Calculated properties

Within r2SCAN+SOC, hexagonal VRh3 [P6_3/mmc, #194] is found to have a V/N of 13.4 Å³ per atom. In experiments on VRh3 (Pm-3m), the volume is 13.66 Å³/atom (diffraction).
hexagonal MgZnAl [P-62m, #189] was studied in DFT-r2SCAN, where its V/N equals 17.5 Å³ per atom.
rhombohedral Ca4RhPd2 [R-3m, #166] was studied in DFT-r2SCAN, where its V/N equals 24.1 Å³ per atom.
Within r2SCAN+rVV10, monoclinic Ba2PmPaS6 [P2_1/c, #14] is found to have a V/N of 28.3 Å³ per atom.
Within DFT-r2SCAN, tetragonal La5Sc4In4 [I4/m, #87] is found to have a V/N of 31.0 Å³ per atom.
rhombohedral ordered Rb0.5K0.5I [R-3m, #166] was studied in r2SCAN+rVV10, where its V/N equals 45.8 Å³ per atom.
tetragonal Hf4Ag3PdCu4 [I4mm, #107] was studied in DFT-r2SCAN, where its V/N equals 16.5 Å³ per atom.
trigonal AgV2Se4 [P3m1, #156] was studied in r2SCAN+rVV10, where its V/N equals 19.9 Å³ per atom.
tetragonal VNi3Pt4 [I4/mmm, #139] was studied in DFT-r2SCAN, where its V/N equals 13.3 Å³ per atom.
Sn3Ge5 [Cm] was studied in DFT-PBEsol, where its V/N equals 27.1 Å³ per atom.
Within DFT-r2SCAN, orthorhombic Na3Fe2Se4 [Pnma, #62] is found to have a V/N of 23.5 Å³ per atom. In experiments on Na3Fe2Se4 (Pnma), the volume is 23.45 Å³/atom (diffraction).
monoclinic Ba2SnTe3 [C2/c, #15] (pressurized to 4.5 GPa) was studied in DFT-r2SCAN, where its V/N equals 36.6 Å³ per atom.
Within OFR2, tetragonal YZr2N3 [I4/mmm, #139] is found to have a V/N of 12.6 Å³ per atom.
orthorhombic Fe2Co3PdNi2 [Cmmm, #65] was studied in PET-OMat-S (machine-learned potential), where its V/N equals 11.7 Å³ per atom.
Within DFT-PBEsol, monoclinic H4CrO2Br2 [C2/m, #12] is found to have a V/N of 15.7 Å³ per atom.
cubic LiY3O3N [Pm-3m, #221] was studied in DFT-r2SCAN, where its V/N equals 13.2 Å³ per atom.
monoclinic V4Mo5 [C2/m, #12] was studied in DFT-r2SCAN, where its V/N equals 14.5 Å³ per atom.
Within DFT-r2SCAN, Ca2Pt2Ga [Immm] is found to have a V/N of 21.1 Å³ per atom.
Within optB88-vdW, monoclinic Na2LaBiS4 [P2/m, #10] is found to have a V/N of 25.1 Å³ per atom.
orthorhombic La3Ru8B6 [Fmmm, #69] was studied in DFT-r2SCAN, where its V/N equals 14.0 Å³ per atom.
Within SevenNet-l3i5 (machine-learned potential), tetragonal Co5Ni4 [I4/mmm, #139] is found to have a V/N of 10.7 Å³ per atom.
Within PET-MAD-S 1.6 (machine-learned potential), monoclinic Ra2SrAl2As4 [C2/m, #12] is found to have a V/N of 30.0 Å³ per atom.
tetragonal TaNbWAl [P4mm, #99] (m/n superlattice, m = 3, n = 3) was studied in PET-MAD-S 1.6 (machine-learned potential), where its V/N equals 16.8 Å³ per atom.
monoclinic InPbTe [C2/m, #12] was studied in r2SCAN+rVV10, where its V/N equals 37.6 Å³ per atom.
Within MACE-MPA-0 (machine-learned potential), LaCu2Zn2B [P4/mmm] is found to have a V/N of 16.1 Å³ per atom.
Within DFT-HSE06, rhombohedral RbAgBr2 [R-3m, #166] is found to have a V/N of 32.0 Å³ per atom.
Within DFT-r2SCAN, cubic Sr2Pt3O9 [I23, #197] is found to have a V/N of 14.3 Å³ per atom.
Within DFT-r2SCAN, rhombohedral BaGa2As2 [R-3m, #166] is found to have a V/N of 26.0 Å³ per atom. Measurements on BaGa2As2 (P21/c) find a volume of 25.62 Å³/atom (200 K, diffraction).
tetragonal SiW [P4/nmm, #129] was studied in HSE12s, where its V/N equals 13.9 Å³ per atom.
cubic InF [Fm-3m, #225] was studied in DFT-PBEsol, where its V/N equals 19.9 Å³ per atom.
Within DFT-HSE06, orthorhombic Sn2Ge4SiC [Fmm2, #42] (uniaxially strained by +0.8% along [001]) is found to have a V/N of 21.9 Å³ per atom.
triclinic Bi4O2(SO4)S3 [P1, #1] was studied in r2SCAN+rVV10, where its V/N equals 17.6 Å³ per atom.